Computed values

With HSE03, we obtain for rhombohedral ordered SnS1.5Te0.5 in R-3m (-1% strain applied along the [11-20] axis) (remark: doubtful: the step to a band edge, which was taken from another method's bands, may not hold here) a calculated minimum direct energy gap of 0.407 eV.

Calculations on wurtzite CdTe in P63mc with rSCAN yield a calculated minimum direct energy gap of 1.255 eV. As measured, CdTe (P63mc) has a band gap of 1.47 eV (film, UV-Vis absorption).

Calculations on monoclinic ordered Bi2S1.5Te1.5 in Cm ((100) biaxial strain, ε = +2.4%) with r2SCAN+D3(BJ) yield a calculated minimum direct energy gap of 0.504 eV. Experimentally, unstrained Bi2S1.5Te1.5 (alloy, R-3m) has a band gap of 0.2 eV (ARPES at 10-80 K).

Calculations on tetragonal GaBP2 in P-4m2 with AM05 yield a calculated minimum direct energy gap of 0.654 eV.

Calculations on monoclinic Li4GeSiSe6 in Cm (at the lattice parameters of Li4GeSiS6) with GGA-PBE yield a calculated minimum direct energy gap of 1.854 eV.

With PBE+D3, we obtain for cubic BAs in F-43m (at 5 GPa) a calculated minimum direct energy gap of 3.374 eV. Experiment gives BAs (zinc blende, F-43m) at ambient pressure a smallest direct gap of 4.12 eV (300 K, spectroscopic ellipsometry).

Calculations on ZrO2 in P42/nmc (at 2.5 GPa) with GGA-PBE yield a calculated minimum direct energy gap of 4.130 eV. As measured, ZrO2 (tetragonal, P42/nmc) has a smallest direct gap of 5.87 eV (film, nanostructure, 5 nm layers in Al2O3 nanolaminate, Al2O3 absorption subtracted, optical transmission and reflection).

With GGA-PBE, we obtain for tetragonal ordered AlP0.75As0.25 in P-4m2 (at the lattice parameters of Ga4P3As) a calculated minimum direct energy gap of 1.559 eV.

With GGA-PBEsol, we obtain for zinc-blende SiGe in F-43m (-1.5% biaxial strain in the (001) plane) a calculated minimum direct energy gap of 1.754 eV.

Calculations on GaAl3Sb4 in P3m1 with PW91 yield a calculated minimum direct energy gap of 0.450 eV.

Calculations on zinc-blende gallium monoarsenide with HSE06@PBE yield a calculated minimum direct energy gap of 1.129 eV. Experiment gives it a band gap of 1.5 eV (300 K).

With HSE06@PBE, we obtain for monoclinic ordered W0.5Mo0.5Se2 in C2/m a calculated minimum direct energy gap of 1.660 eV. In the lab, W0.5Mo0.5Se2 (alloy, P63/mmc) shows a smallest direct gap of 1.6 eV (80 K, reflectance).